DFT results

triclinic Fe3MgNi2O24P6Sb [P1]
functional: r2SCAN+U
volume: 12.1 Å³ per atom

A15 GaV3
functional: r²SCAN
remark: doubtful
volume: 13.5 Å³ per atom

monoclinic Cr5RbS8 [C2/m], +1% biaxial strain in the (001) plane
functional: GGA-PBEsol
volume: 18.4 Å³ per atom
observed: unstrained Cr5RbS8 (C2/m): volume 18.40 Å³/atom (diffraction)

Sr2AgZn [P4/mmm]
functional: r2SCAN+SOC
volume: 29.4 Å³ per atom

orthorhombic Cs3I5Li2 [Imm2]
functional: GGA-PBEsol
volume: 39.9 Å³ per atom

monoclinic BrF6O2Sb [P2/c]
functional: r2SCAN+rVV10
volume: 14.5 Å³ per atom
observed: volume 15.33 Å³/atom (100 K, diffraction)

HfTi3N2 [Imma]
functional: vdW-DF3-opt2
volume: 13.0 Å³ per atom

CuAlGe2As4 [I-4]
functional: HSE
volume: 22.2 Å³ per atom